Cs₂SnIBr₃ (I4mm, No. 107) was studied in r2SCAN+rVV10, where its electric field gradient V_zz at Sn equals -0.82 ×10²¹ V/m², its asymmetry parameter η of the Sn EFG tensor equals 0.00, its electric field gradient V_zz at I equals 13.6 ×10²¹ V/m², its asymmetry parameter η of the I EFG tensor equals 0.00, its absolute value of eQV_zz/h at the iodine nucleus equals 226 MHz and its highest NQR transition frequency for I equals 67.7 MHz.

Within r2SCAN, of the electrons alone, at long wavelengths, Cu₂InBSe₄ (I4̄, No. 82) is found to have a birefringence of 0.020 and a refractive index (RI) of 3.054.

Holes in CuGaTeS (Cc) was studied in r2SCAN + spin-orbit coupling (remark: The undoped crystal's own electrons and holes change the coefficient by 10 μV/K or more up to 10¹⁸ per cm³ at 900 K, and the second set's often at heavier doping and lower temperature too. Those values hang on the gap, and on giving electrons and holes the same relaxation time. r2SCAN usually makes a gap too narrow. HSE06 gives these bands a gap of 1.55 eV), where its maximum power factor divided by relaxation time at 300 K with a Seebeck coefficient magnitude of at least 100 μV/K equals 5.2 ×10¹⁰ W/(m K² s).

chalcopyrite zinc silicon phosphide (-1% [110] uniaxial strain) was studied in r2SCAN (remark: without LO-TO splitting), where its highest phonon wavenumber at q = 0 (without LO–TO splitting) equals 491 cm-1. In experiments on unstrained ZnSiP2 (I-42d), the highest zone-centre phonon is 494 cm⁻¹ (optical phonon spectroscopy).

RbCu₂(CN)₃·H₂O (P2₁/c, No. 14) was studied in r2SCAN + spin-orbit coupling, where its valence-band spin-splitting energy equals 0.00 meV, its valence-band spin-splitting coefficient α equals 0.00 eV Å, its spin splitting Δ_CB equals 0.00 meV and its spin-splitting coefficient α_CB equals 0.00 eV Å.

Within HSE06, with a shift set by hand, monoclinic scandium oxyfluoride (wavelength: 193, thickness: 2000, diameter: 50, bias: 3, gap: HSE06, bands: semilocal, shift: -0.4) (remark: with an input set by hand) is found to have a calculated photodiode E_g of 6.00 eV.

Within r2SCAN+rVV10, Eu2Ge2Se5 (P21/c) is found to have a convex hull distance ΔE_hull of 0.0 meV per atom, an E_coh of 4.16 eV per atom and a volumetric mass density of 6.09 g/cm^3. When Eu2Ge2Se5 (P21/c) is measured, the density is 5.96 g/cm³ (monoclinic, powder, calculated from X-ray cell).

TaNbMo₃ (R3m, No. 160) was studied in vdW-DF-cx, where its formation energy equals -0.13 eV per atom.